DFT results

Within r2SCAN meta-GGA, HfTi3Bi (C2/m) (remark: metallic, and in good metals electrons carry most of the heat) is found to have a bulk over shear modulus of 1.95, a longitudinal sound speed of 4.34 km/s, a transverse sound speed of 2.40 km/s, a mean sound speed of 2.67 km/s, a Debye temperature of 292 K and a minimum lattice thermal conductivity of 0.69 W/(m K).
SnSi2O6 (C2/c, no. 15) was studied in r2SCAN meta-GGA, where its bulk over shear modulus equals 1.65, its longitudinal sound speed equals 6.91 km/s, its transverse sound speed equals 4.00 km/s, its mean sound speed equals 4.44 km/s, its Debye temperature equals 575 K and its minimum lattice thermal conductivity equals 1.6 W/(m K).
Within r2SCAN meta-GGA, ScTiCu4Al2 (I41/amd, no. 141) (remark: metallic, and in good metals electrons carry most of the heat) is found to have a bulk over shear modulus of 2.05, a longitudinal sound speed of 6.07 km/s, a transverse sound speed of 3.30 km/s, a mean sound speed of 3.68 km/s, a Debye temperature of 456 K and a minimum lattice thermal conductivity of 1.2 W/(m K).
CaNiRhSi2 (I-4m2, no. 119) was studied in r2SCAN meta-GGA (remark: metallic, and in good metals electrons carry most of the heat), where its bulk over shear modulus equals 1.88, its longitudinal sound speed equals 6.20 km/s, its transverse sound speed equals 3.46 km/s, its mean sound speed equals 3.85 km/s, its Debye temperature equals 456 K and its minimum lattice thermal conductivity equals 1.2 W/(m K).
Within r2SCAN meta-GGA, SrRh12Si6 (R-3m) (remark: metallic, and in good metals electrons carry most of the heat) is found to have a bulk over shear modulus of 2.82, a longitudinal sound speed of 5.39 km/s, a transverse sound speed of 2.64 km/s, a mean sound speed of 2.97 km/s, a Debye temperature of 357 K and a minimum lattice thermal conductivity of 0.97 W/(m K).
DyMn2 (Fd-3m, no. 227) was studied in r2SCAN meta-GGA (remark: metallic, and in good metals electrons carry most of the heat), where its bulk over shear modulus equals 1.25, its longitudinal sound speed equals 3.92 km/s, its transverse sound speed equals 2.44 km/s, its mean sound speed equals 2.69 km/s, its Debye temperature equals 296 K and its minimum lattice thermal conductivity equals 0.67 W/(m K).
Within r2SCAN meta-GGA, La9Ru4In5 (I4/mmm, no. 139) (remark: metallic, and in good metals electrons carry most of the heat) is found to have a bulk over shear modulus of 2.41, a longitudinal sound speed of 3.36 km/s, a transverse sound speed of 1.74 km/s, a mean sound speed of 1.95 km/s, a Debye temperature of 192 K and a minimum lattice thermal conductivity of 0.42 W/(m K).
SrMgSi (P4/nmm, no. 129) was studied in r2SCAN meta-GGA (remark: metallic, and in good metals electrons carry most of the heat), where its bulk over shear modulus equals 1.32, its longitudinal sound speed equals 5.51 km/s, its transverse sound speed equals 3.38 km/s, its mean sound speed equals 3.73 km/s, its Debye temperature equals 376 K and its minimum lattice thermal conductivity equals 0.78 W/(m K).
MnGaRuO6 (P42nm, no. 102) was studied in r2SCAN+U, where its bulk over shear modulus equals 2.30, its longitudinal sound speed equals 7.84 km/s, its transverse sound speed equals 4.11 km/s, its mean sound speed equals 4.60 km/s, its Debye temperature equals 636 K and its minimum lattice thermal conductivity equals 1.9 W/(m K).
Nb2Rh2GaSb (I-42d, no. 122) was studied in r2SCAN meta-GGA, where its bulk over shear modulus equals 2.44, its longitudinal sound speed equals 5.58 km/s, its transverse sound speed equals 2.87 km/s, its mean sound speed equals 3.21 km/s, its Debye temperature equals 361 K and its minimum lattice thermal conductivity equals 0.90 W/(m K).
Within r2SCAN meta-GGA, La2IrSi2 (C2/m, no. 12) (remark: metallic, and in good metals electrons carry most of the heat) is found to have a bulk over shear modulus of 2.52, a longitudinal sound speed of 4.13 km/s, a transverse sound speed of 2.11 km/s, a mean sound speed of 2.36 km/s, a Debye temperature of 246 K and a minimum lattice thermal conductivity of 0.57 W/(m K).
Y6MnS8 (Fm-3m) was studied in r2SCAN meta-GGA (remark: metallic, and in good metals electrons carry most of the heat), where its bulk over shear modulus equals 1.68, its longitudinal sound speed equals 6.07 km/s, its transverse sound speed equals 3.50 km/s, its mean sound speed equals 3.88 km/s, its Debye temperature equals 412 K and its minimum lattice thermal conductivity equals 0.92 W/(m K).
BaRhAl (Pnma, no. 62) was studied in r2SCAN meta-GGA (remark: metallic, and in good metals electrons carry most of the heat), where its bulk over shear modulus equals 1.88, its longitudinal sound speed equals 3.04 km/s, its transverse sound speed equals 1.70 km/s, its mean sound speed equals 1.89 km/s, its Debye temperature equals 190 K and its minimum lattice thermal conductivity equals 0.41 W/(m K).
La12ZrIn3 (P4/mmm) was studied in r2SCAN meta-GGA (remark: metallic, and in good metals electrons carry most of the heat), where its bulk over shear modulus equals 1.81, its longitudinal sound speed equals 3.05 km/s, its transverse sound speed equals 1.72 km/s, its mean sound speed equals 1.91 km/s, its Debye temperature equals 178 K and its minimum lattice thermal conductivity equals 0.35 W/(m K).
V4FeNi5 (P4/mmm) was studied in r2SCAN meta-GGA (remark: metallic, and in good metals electrons carry most of the heat), where its bulk over shear modulus equals 2.36, its longitudinal sound speed equals 6.52 km/s, its transverse sound speed equals 3.39 km/s, its mean sound speed equals 3.79 km/s, its Debye temperature equals 500 K and its minimum lattice thermal conductivity equals 1.5 W/(m K).
Within r2SCAN meta-GGA, Zn3ScAlO6 (R3m, no. 160) is found to have a bulk over shear modulus of 2.90, a longitudinal sound speed of 7.20 km/s, a transverse sound speed of 3.50 km/s, a mean sound speed of 3.93 km/s, a Debye temperature of 524 K and a minimum lattice thermal conductivity of 1.6 W/(m K).
Nb3Co5B2 (P4/mbm, no. 127) was studied in r2SCAN meta-GGA (remark: metallic, and in good metals electrons carry most of the heat), where its bulk over shear modulus equals 2.36, its longitudinal sound speed equals 6.65 km/s, its transverse sound speed equals 3.46 km/s, its mean sound speed equals 3.88 km/s, its Debye temperature equals 510 K and its minimum lattice thermal conductivity equals 1.5 W/(m K).
Experimentally, LaPt0.5Si1.5 (alloy, hexagonal AlB2-type, P6/mmm) has a Debye temperature of 353 K (calorimetric, specific heat). La2PtSi3 (Fmmm, no. 69) was studied in r2SCAN meta-GGA (remark: metallic, and in good metals electrons carry most of the heat), where its bulk over shear modulus equals 1.55, its longitudinal sound speed equals 5.19 km/s, its transverse sound speed equals 3.05 km/s, its mean sound speed equals 3.38 km/s, its Debye temperature equals 359 K and its minimum lattice thermal conductivity equals 0.80 W/(m K).
Within r2SCAN+rVV10, C8H4CuN2O4 (Pnma, no. 62) is found to have a bulk over shear modulus of 3.33, a longitudinal sound speed of 4.56 km/s, a transverse sound speed of 2.11 km/s, a mean sound speed of 2.38 km/s, a Debye temperature of 331 K and a minimum lattice thermal conductivity of 1.1 W/(m K).
Mn2FeNi9 (P4/mmm, no. 123) was studied in r2SCAN meta-GGA (remark: metallic, and in good metals electrons carry most of the heat), where its bulk over shear modulus equals 1.90, its longitudinal sound speed equals 6.22 km/s, its transverse sound speed equals 3.46 km/s, its mean sound speed equals 3.85 km/s, its Debye temperature equals 515 K and its minimum lattice thermal conductivity equals 1.5 W/(m K).
BaMgPdGa2 (Imm2, no. 44) was studied in r2SCAN meta-GGA (remark: metallic, and in good metals electrons carry most of the heat), where its bulk over shear modulus equals 2.46, its longitudinal sound speed equals 3.84 km/s, its transverse sound speed equals 1.97 km/s, its mean sound speed equals 2.21 km/s, its Debye temperature equals 231 K and its minimum lattice thermal conductivity equals 0.54 W/(m K).
CaRhPtSi2 (I-4m2, no. 119) was studied in r2SCAN meta-GGA (remark: metallic, and in good metals electrons carry most of the heat), where its bulk over shear modulus equals 1.89, its longitudinal sound speed equals 5.43 km/s, its transverse sound speed equals 3.02 km/s, its mean sound speed equals 3.36 km/s, its Debye temperature equals 391 K and its minimum lattice thermal conductivity equals 0.97 W/(m K).
PrTaO4 (P21/c) was studied in r2SCAN meta-GGA, where its bulk over shear modulus equals 3.12, its longitudinal sound speed equals 5.19 km/s, its transverse sound speed equals 2.46 km/s, its mean sound speed equals 2.77 km/s, its Debye temperature equals 346 K and its minimum lattice thermal conductivity equals 0.99 W/(m K).
Ca2Co2RhIr2B4 (Fmmm, no. 69) was studied in r2SCAN meta-GGA (remark: metallic, and in good metals electrons carry most of the heat), where its bulk over shear modulus equals 2.16, its longitudinal sound speed equals 5.91 km/s, its transverse sound speed equals 3.16 km/s, its mean sound speed equals 3.53 km/s, its Debye temperature equals 447 K and its minimum lattice thermal conductivity equals 1.2 W/(m K).
Sc2GaGe (P21/m, no. 11) was studied in r2SCAN meta-GGA (remark: metallic, and in good metals electrons carry most of the heat), where its bulk over shear modulus equals 1.42, its longitudinal sound speed equals 5.97 km/s, its transverse sound speed equals 3.60 km/s, its mean sound speed equals 3.98 km/s, its Debye temperature equals 440 K and its minimum lattice thermal conductivity equals 1.0 W/(m K).
La2PdAg (P21/m, no. 11) was studied in r2SCAN meta-GGA (remark: metallic, and in good metals electrons carry most of the heat), where its bulk over shear modulus equals 5.29, its longitudinal sound speed equals 3.12 km/s, its transverse sound speed equals 1.21 km/s, its mean sound speed equals 1.38 km/s, its Debye temperature equals 136 K and its minimum lattice thermal conductivity equals 0.34 W/(m K).
Within r2SCAN meta-GGA, Mg2CuIn8 (P4/mmm, no. 123) (remark: metallic, and in good metals electrons carry most of the heat) is found to have a bulk over shear modulus of 6.16, a longitudinal sound speed of 2.99 km/s, a transverse sound speed of 1.09 km/s, a mean sound speed of 1.24 km/s, a Debye temperature of 129 K and a minimum lattice thermal conductivity of 0.35 W/(m K).
lanthanum dioxymonocyanamide (P63/mmc, no. 194) was studied in r2SCAN meta-GGA, where its bulk over shear modulus equals 5.80, its longitudinal sound speed equals 5.09 km/s, its transverse sound speed equals 1.90 km/s, its mean sound speed equals 2.16 km/s, its Debye temperature equals 252 K and its minimum lattice thermal conductivity equals 0.76 W/(m K).
CuCr4SnSe8 (F-43m, no. 216) was studied in r2SCAN meta-GGA (remark: metallic, and in good metals electrons carry most of the heat), where its bulk over shear modulus equals 2.73, its longitudinal sound speed equals 4.31 km/s, its transverse sound speed equals 2.14 km/s, its mean sound speed equals 2.40 km/s, its Debye temperature equals 256 K and its minimum lattice thermal conductivity equals 0.61 W/(m K).
Within r2SCAN meta-GGA, Mn2CoIr (I-4m2, no. 119) (remark: metallic, and in good metals electrons carry most of the heat) is found to have a bulk over shear modulus of 1.71, a longitudinal sound speed of 4.94 km/s, a transverse sound speed of 2.83 km/s, a mean sound speed of 3.15 km/s, a Debye temperature of 398 K and a minimum lattice thermal conductivity of 1.1 W/(m K).
Y2Cu7Al (P-4m2, no. 115) was studied in r2SCAN meta-GGA (remark: metallic, and in good metals electrons carry most of the heat), where its bulk over shear modulus equals 3.69, its longitudinal sound speed equals 4.64 km/s, its transverse sound speed equals 2.07 km/s, its mean sound speed equals 2.34 km/s, its Debye temperature equals 276 K and its minimum lattice thermal conductivity equals 0.77 W/(m K).
Sc5PtZn4 (P4/mmm, no. 123) was studied in r2SCAN meta-GGA (remark: metallic, and in good metals electrons carry most of the heat), where its bulk over shear modulus equals 1.81, its longitudinal sound speed equals 5.07 km/s, its transverse sound speed equals 2.86 km/s, its mean sound speed equals 3.18 km/s, its Debye temperature equals 359 K and its minimum lattice thermal conductivity equals 0.86 W/(m K).